Computed values

Compound & Space group & Case & Functional & Remark & Result & experiment \\
\hline
Li$_{2}$BaTiO$_{4}$ & I$\bar{4}$2m & uniaxial strain ε = -0.75% along [001] & HSE06+BSE & - & binding energy of the lowest direct exciton 1.636 eV; energy of the lowest bright exciton 4.924 eV; refractive index at 589 nm with excitons 2.023 & - \\
Li$_{4}$NH & I4$_{1}$/a & - & hybrid DFT (HSE06) & - & volume 9.5 Å³/atom & volume = 9.79 Å³/atom (293 K, diffraction) \\
Rb$_{2}$BaCdSb$_{2}$ & Pmc2$_{1}$ & - & r2SCAN+rVV10 & - & formation energy -0.78 eV/atom & - \\
LaRuZn & P2$_{1}$/c & - & DFT (r2SCAN) & - & absorption of a small sphere in water (400 to 700 nm) 13 μm²/μm³; absorption of a small sphere in water (700 to 1350 nm) 3.8 μm²/μm³ & - \\
Zr$_{5}$Zn$_{2}$Sb & I4/mcm & - & DFT (r2SCAN) & - & field gradient Vzz (Zn) 1.88 ×10²¹ V/m²; field gradient's asymmetry (Zn) 0.92; quadrupole coupling size (Zn) 5.55 MHz; highest NQR line (Zn) 1.49 MHz; field gradient Vzz (Sb) 4.82 ×10²¹ V/m²; field gradient's asymmetry (Sb) 0.00 & - \\
La$_{2}$Ti$_{2}$O$_{7}$ & Cmc2$_{1}$ & - & r2SCAN shifted to the HSE06 gap & - & refractive index at long wavelengths 2.18; electronic permittivity 4.73; refractive index at 589 nm 2.23; birefringence at long wavelengths 0.029; birefringence at 589 nm 0.032; Abbe number 29 & - \\
Ti$_{2}$Au & I4/mmm & - & DFT (PBEsol) & - & density of states within about 0.2 eV of the Fermi level 0.505 states/eV per atom; mean Fermi velocity 3.672 10⁵ m/s; shear modulus (Hill average) 55.86 GPa; Young's modulus (Hill average) 149.1 GPa; elastic constant C11 222.0 GPa; elastic constant C12 85.66 GPa & - \\
Ba$_{3}$Pd$_{4}$Ge$_{4}$ & Immm & - & DFT (r2SCAN) & - & density 7.11 g/cm³ & - \\
Rh$_{2}$CrSn & I4/mmm & - & DFT (r2SCAN) & - & calculated band gap 0.00 eV & - \\
La$_{5}$ZnPb$_{3}$ & P6$_{3}$/mcm & - & DFT (r2SCAN) & - & magnetisation 0.099 T; spin polarisation at Fermi level 66 % & - \\
Ti8Nb2Ir & C2/m & - & DFT (r2SCAN) & - & volume 16.9 Å³/atom & - \\
Se$_{3}$Te$_{2}$ & Cc & - & rev-vdW-DF2 & - & mean electron effective mass 0.36 m_e & - \\
Zr$_{3}$Cu$_{3}$Al$_{2}$ & P6$_{3}$/mcm & - & DFT (r2SCAN) & - & interband ε2 (0.5 eV) 71; interband ε2 (0.75 eV) 42; interband ε2 (1 eV) 30; interband ε2 (1.25 eV) 27; interband ε2 (1.5 eV) 29; interband ε2 (2 eV) 30 & - \\
Ba$_{5}$As$_{2}$O$_{2}$ & Ima2 & n-type carriers & HSE06+SOC & - & Seebeck coefficient at 300 K (doping 1e+18 per cm³) -340 μV/K; Seebeck coefficient at 300 K (doping 1e+19 per cm³) -161 μV/K; Seebeck coefficient at 300 K (doping 1e+20 per cm³) -72 μV/K; Seebeck coefficient at 300 K (doping 1e+21 per cm³) -24 μV/K & - \\
Na$_{3}$LaHo$_{2}$Te$_{6}$ & C2/m & - & r2SCAN+rVV10 & 4f levels left out & energy above hull 5 meV/atom; density 5.66 g/cm³; formation energy with spin-orbit coupling -1.570 eV/atom & - \\
film of ZnF$_{2}$ (100) on LiZnP (110) & - & - & r2SCAN+rVV10 with HSE06 band edges & - & valence offset (film less substrate) -4.70 eV; conduction offset (film less substrate) -0.402 eV & - \\
zinc-blende BeSe & - & selenium self-interstitial & hybrid DFT (HSE06) & - & transition level above valence band (+2/+1) 0.32 eV; transition level below conduction band (+2/+1) 3.18 eV; transition level above valence band (+1/0) 0.54 eV; transition level below conduction band (+1/0) 2.96 eV & - \\
Ba$_{4}$PtAu$_{2}$ & C2/m & - & DFT (r2SCAN) & - & volume 40.4 Å³/atom & - \\
Pb2HgSeTe2 & Imm2 & - & r2SCAN-L & - & density of states within about 0.2 eV of the Fermi level 0.315 states/eV per atom & - \\
Ti$_{2}$NiCu & P4/mmm & - & DFT (r2SCAN) & - & permittivity at 633 nm (ε1) 1.5; permittivity at 633 nm (ε2) 9.6 & - \\
MnTiSb$_{2}$O$_{8}$ & Cmmm & (0 1 0) face, 2 O termination above MnTiSb$_{2}$O$_{4}$ & r2SCAN+U & - & empty surface states below conduction bottom 0.14 eV; tensile surface stress averaged over directions 1.8 N/m & - \\
CePO4 & P6222 & at 300 K & r2SCAN+U & - & lattice thermal conductivity 4.1 W/(m K); isotopically pure lattice thermal conductivity 4.1 W/(m K); lattice thermal conductivity in 100 nm grains 3.0 W/(m K); lattice thermal diffusivity 2.3 mm²/s; isochoric heat capacity 1.78 MJ/(m³ K); heat capacity weighted anharmonic linewidth percent of frequency 1.8 & CePO4 (P21/c): thermal conductivity = 3.14 W/(m K) (polycrystal, 298 K, from thermal diffusivity) \\
HfTa3Mn4 & P4/mmm & - & DFT (r2SCAN) & - & electrons per atom (filled shells, Hf 5d) 3.2; band centre from the Fermi level (filled shells, Hf 5d) -2.02 eV; electrons per atom (filled shells, Ta 5d) 4.0; band centre from the Fermi level (filled shells, Ta 5d) -2.50 eV; electrons per atom (filled shells, Mn 3d) 6.0; band centre from the Fermi level (filled shells, Mn 3d) -1.47 eV & - \\
Cu$_{2}$HgSnSe$_{4}$ & Pmn2$_{1}$ & - & r2SCAN+SOC & The undoped crystal's own electrons and holes change the coefficient by 10 μV/K or more up to 10¹⁹ per cm³ at 300 K, up to 10²⁰ at 600 K and up to 10²⁰ at 900 K, and the second set's often at heavier doping and lower temperature too. Those values, of which some even have their sign reversed, hang on the gap, and on giving electrons and holes the same relaxation time. r2SCAN can close a real gap & undoped conductivity over relaxation time (a, 300 K) 0.75 ×10¹⁸ per Ω m s; undoped conductivity over relaxation time (a, 600 K) 1.9 ×10¹⁸ per Ω m s; undoped conductivity over relaxation time (a, 900 K) 3.5 ×10¹⁸ per Ω m s; undoped conductivity over relaxation time (b, 300 K) 0.82 ×10¹⁸ per Ω m s; undoped conductivity over relaxation time (b, 600 K) 2.2 ×10¹⁸ per Ω m s; undoped conductivity over relaxation time (b, 900 K) 3.9 ×10¹⁸ per Ω m s & - \\